CsVO3 (#57) by r2SCAN0 => theoretical lowest direct bandgap 5.97 eV
β-B2O3 (Cmc21) by r2SCAN => theoretical lowest direct bandgap 9.66 eV
C9H8O4S (#2) by HSE06 => theoretical lowest direct bandgap 3.33 eV, theoretical E_gap with SO coupling 3.33 eV
C13H11CoNO6 (#2) by HSE06 => theoretical lowest direct bandgap 3.58 eV
LiLa2FeO6 (#148) by HSE06 => theoretical lowest direct bandgap 2.84 eV
CsBi4Te6 (C2/m) by PBEsol => theoretical lowest direct bandgap 0.38 eV; vs expt.: band gap = 0.1 eV (powder, 295 K, infrared diffuse reflectance)
NaLiAl2Te4 (#82) by HSE06 => theoretical lowest direct bandgap 3.22 eV, theoretical E_gap with SO coupling 3.00 eV, theoretical minimum vertical band gap in the presence of SOC 3.00 eV
LaAc3O3(O2)3 (#2), no spin by HSE06 => theoretical lowest direct bandgap 5.09 eV, volumetric mass density 7.81 g/cc
Cs2GeTe4 (#62) by HSE06 => theoretical lowest direct bandgap 1.03 eV, theoretical E_gap with SO coupling 0.93 eV, theoretical minimum vertical band gap in the presence of SOC 0.96 eV
BaSr2MnS4 (Cmcm) by HSE06 => theoretical lowest direct bandgap 2.97 eV
Rb2PmHoS4 (#10) by HSE06 (remark: 4f levels left out) => theoretical lowest direct bandgap 3.14 eV
rock-salt PbS by PBE0 => theoretical lowest direct bandgap 1.37 eV; vs expt.: smallest direct gap = 0.41 eV (rocksalt, 300 K, direct)